Simulation summary

PBEsol+DMFT run on Nb1 Si6 Ta1 W1 (Fmm2, No. 42) finished: electronic specific heat coefficient = 5.643 mJ/(mol K²)
r²SCAN run on wurtzite GaN (P63mc) finished: isotropically averaged linear thermal expansion coefficient (TEC) at 300 K = 3.477 ppm/°C, Grüneisen constant γ at 300 K = 0.804, heat capacity at 300 K under constant pressure = 35.14 J/(mol K), third-law entropy at 298.15 K = 32.08 J/(mol K); vs expt.: linear thermal expansion coefficient 5.59 10⁻⁶/K (hexagonal), heat capacity 35.3 J/(mol K) (wurtzite, 300 K), standard entropy 36.4 J/(mol K) (at 298 K, by low-temperature heat-capacity calorimetry)
PBEsol+DMFT run on In3 La1 Ti2 (P4/mmm, No. 123), at the lattice parameters of LaSc2In3 finished: electronic specific heat coefficient = 31.728 mJ/(mol K²)
r²SCAN run on Cr1 Ga2 Ti6 (P-62m, No. 189) finished: convex hull distance ΔE_hull = 71 meV/atom, E_coh per atom = 4.38 eV per atom, density of states at the Fermi level = 0.62 per eV per atom, γ_band = 13.05 mJ/(mol K²), density ρ = 5.36 g cm⁻³
r²SCAN run on Ba1 La2 Pd9 (R-3m, No. 166) finished: convex hull distance ΔE_hull = 31 meV/atom, E_coh per atom = 4.59 eV per atom, density of states at the Fermi level = 0.30 per eV per atom, γ_band = 8.5 mJ/(mol K²), density ρ = 9.70 g cm⁻³
r²SCAN run on Ir1 Sr1 Y3 (P21/m, No. 11) finished: convex hull distance ΔE_hull = 86 meV/atom, E_coh per atom = 4.65 eV per atom, density of states at the Fermi level = 0.86 per eV per atom, γ_band = 10.15 mJ/(mol K²), density ρ = 5.64 g cm⁻³, spin-orbit-corrected formation energy per atom = -0.386 eV per atom
PBEsol+DMFT run on As4 Cd2 In1 V1 (I-4, No. 82), +1.5% biaxial strain parallel to (001), zero out-of-plane strain finished: electronic specific heat coefficient = 1.512 mJ/(mol K²)
r²SCAN run on Mg2 Ni1 Zn2 (C2/c, No. 15) finished: convex hull distance ΔE_hull = 99 meV/atom, E_coh per atom = 2.33 eV per atom, density of states at the Fermi level = 0.35 per eV per atom, γ_band = 4.10 mJ/(mol K²), density ρ = 5.01 g cm⁻³
r²SCAN run on Ge3 In3 La2 (Pmmm, No. 47) finished: convex hull distance ΔE_hull = 81 meV/atom, E_coh per atom = 3.84 eV per atom, density of states at the Fermi level = 0.51 per eV per atom, γ_band = 9.52 mJ/(mol K²), density ρ = 7.14 g cm⁻³
r²SCAN+rVV10 run on Bi1 La2 Ni1 (Pnma, No. 62) finished: convex hull distance ΔE_hull = 0.0 meV/atom, E_coh per atom = 4.77 eV per atom, density of states at the Fermi level = 0.21 per eV per atom, γ_band = 1.96 mJ/(mol K²), density ρ = 7.89 g cm⁻³, spin-orbit-corrected formation energy per atom = -0.776 eV per atom
r²SCAN+rVV10 run on RhPtAu2Bi6 (P21/c) finished: convex hull distance ΔE_hull = 82 meV/atom, E_coh per atom = 3.56 eV per atom, density of states at the Fermi level = 0.48 per eV per atom, γ_band = 11.2 mJ/(mol K²), density ρ = 12.97 g cm⁻³, spin-orbit-corrected formation energy per atom = -0.006 eV per atom
r²SCAN run on Ba1 Ni2 P4 (Immm, No. 71) finished: convex hull distance ΔE_hull = 0.0 meV/atom, E_coh per atom = 4.32 eV per atom, density of states at the Fermi level = 0.27 per eV per atom, γ_band = 4.48 mJ/(mol K²), density ρ = 5.12 g cm⁻³
r²SCAN run on Hf5Sn3 (P63/mcm) finished: convex hull distance ΔE_hull = 0.0 meV/atom, E_coh per atom = 5.63 eV per atom, density of states at the Fermi level = 0.45 per eV per atom, γ_band = 8.56 mJ/(mol K²), density ρ = 11.87 g cm⁻³, spin-orbit-corrected formation energy per atom = -0.435 eV per atom
PBEsol+DMFT run on ScCuRhSi2 (I-4m2) finished: electronic specific heat coefficient = 7.740 mJ/(mol K²)
r²SCAN run on C1 Mn3 N1 Zn1 (P-3m1, No. 164) finished: convex hull distance ΔE_hull = 70 meV/atom, E_coh per atom = 4.16 eV per atom, density of states at the Fermi level = 0.32 per eV per atom, γ_band = 4.50 mJ/(mol K²), density ρ = 6.61 g cm⁻³
r²SCAN run on Ga4 La1 Sr2 (Immm, No. 71) finished: convex hull distance ΔE_hull = 15 meV/atom, E_coh per atom = 3.32 eV per atom, density of states at the Fermi level = 0.55 per eV per atom, γ_band = 9.03 mJ/(mol K²), density ρ = 5.04 g cm⁻³
PBEsol+DMFT run on Pt1 Rh2 Zn1 (Cmmm, No. 65) finished: electronic specific heat coefficient = 9.928 mJ/(mol K²)
a learned potential, harmonic, on a structure that the potential relaxed and DFT didn't run on Cu1 In6 Sc7 Se14 (R3, No. 146) finished: ω_upper/ω_lower of the lowest phonon gap (MLIP, 1 if none) = 1.05, zero-point energy from a machine-learned potential = 24.6 meV/atom, MLIP vibrational entropy S_vib at 298 K = 1142 J/(mol K)
r²SCAN+rVV10 run on Ba1 La2 Se4 (Pnma, No. 62) finished: constant-volume heat capacity at 50 K = 81.2 J/(mol K), constant-volume heat capacity at 100 K = 138.6 J/(mol K), constant-volume heat capacity at 200 K = 163.8 J/(mol K), constant-volume heat capacity at 298 K = 170.1 J/(mol K), constant-volume heat capacity at 600 K = 173.6 J/(mol K), constant-volume heat capacity at 1000 K = 174.3 J/(mol K)
r²SCAN run on VWP4 (Cm) finished: convex hull distance ΔE_hull = 10 meV/atom, E_coh per atom = 4.89 eV per atom, density of states at the Fermi level = 0.32 per eV per atom, γ_band = 4.50 mJ/(mol K²), density ρ = 6.97 g cm⁻³, spin-orbit-corrected formation energy per atom = -0.519 eV per atom
r²SCAN+U run on La2CoTiO6 (P21/c) finished: entropy of lattice vibrations at 50 K = 15 J/(mol K), entropy of lattice vibrations at 100 K = 56 J/(mol K), entropy of lattice vibrations at 200 K = 145 J/(mol K), entropy of lattice vibrations at 298 K = 219 J/(mol K), entropy of lattice vibrations at 600 K = 374 J/(mol K), entropy of lattice vibrations at 1000 K = 497 J/(mol K)
r²SCAN, harmonic, at constant volume run on O12 Sb1 Sc6 (R-3, No. 148) finished: harmonic vibrational heat capacity at 298 K calculated with r2SCAN = 367 J/(mol K)
r²SCAN run on Al1 Pt2 Ti1 (I4/mmm, No. 139) finished: convex hull distance ΔE_hull = 34 meV/atom, E_coh per atom = 5.93 eV per atom, density of states at the Fermi level = 0.72 per eV per atom, γ_band = 6.76 mJ/(mol K²), density ρ = 12.76 g cm⁻³, spin-orbit-corrected formation energy per atom = -1.003 eV per atom
PBEsol+DMFT run on Se6 Sn2 Ti1 (P-31m, No. 162) finished: electronic specific heat coefficient = 2.070 mJ/(mol K²)
PET-MAD, harmonic, on a structure that the potential relaxed and DFT didn't run on B8 Zr1 (Cm, No. 8) finished: ω_upper/ω_lower of the lowest phonon gap (MLIP, 1 if none) = 1.05, zero-point energy from a machine-learned potential = 112.5 meV/atom, MLIP vibrational entropy S_vib at 298 K = 88.2 J/(mol K)
r²SCAN run on Zr4Ni3As8 (P-4m2) finished: convex hull distance ΔE_hull = 15 meV/atom, E_coh per atom = 4.82 eV per atom, density of states at the Fermi level = 0.28 per eV per atom, γ_band = 10.1 mJ/(mol K²), density ρ = 7.40 g cm⁻³
r²SCAN run on Mg4Ni2GaAl (P-6m2) finished: convex hull distance ΔE_hull = 74 meV/atom, E_coh per atom = 3.06 eV per atom, density of states at the Fermi level = 0.32 per eV per atom, γ_band = 5.92 mJ/(mol K²), density ρ = 3.90 g cm⁻³
PBEsol+DMFT run on B1 Mn2 Pd1 (Cmcm, No. 63) (remark: not the ground state) finished: electronic specific heat coefficient = 41.56 mJ/(mol K²)
PBEsol+DMFT run on Ca2 Ir1 O6 Rh1 (C2/m, No. 12) finished: electronic specific heat coefficient = 11.60 mJ/(mol K²)
r²SCAN run on NiPdSi2 (P21/m) finished: constant-volume heat capacity at 50 K = 16.0 J/(mol K), constant-volume heat capacity at 100 K = 46.4 J/(mol K), constant-volume heat capacity at 200 K = 78.0 J/(mol K), constant-volume heat capacity at 298 K = 88.8 J/(mol K), constant-volume heat capacity at 600 K = 96.8 J/(mol K), constant-volume heat capacity at 1000 K = 98.8 J/(mol K)
PBEsol+DMFT run on S8 Ta2 Ti1 V1 (P2/m, No. 10), at the lattice parameters of HfTa2VS8 finished: electronic specific heat coefficient = 52.01 mJ/(mol K²)
PBEsol+DMFT run on Rh3 Si1 (P4/mmm, No. 123) finished: electronic specific heat coefficient = 22.172 mJ/(mol K²)